Copper
Electron affinity: 1.24 eV

Nitrogen
Electron affinity: no stable anion

Cerium
Electron affinity: 0.60 eV

Rhodium
Electron affinity: 1.14 eV

Iridium
Electron affinity: 1.56 eV

Germanium
Electron affinity: 1.23 eV

Lithium
Electron affinity: 0.62 eV

Cadmium
Electron affinity: no stable anion

Bismuth
Electron affinity: 0.94 eV

Terbium
Electron affinity: 0.13 eV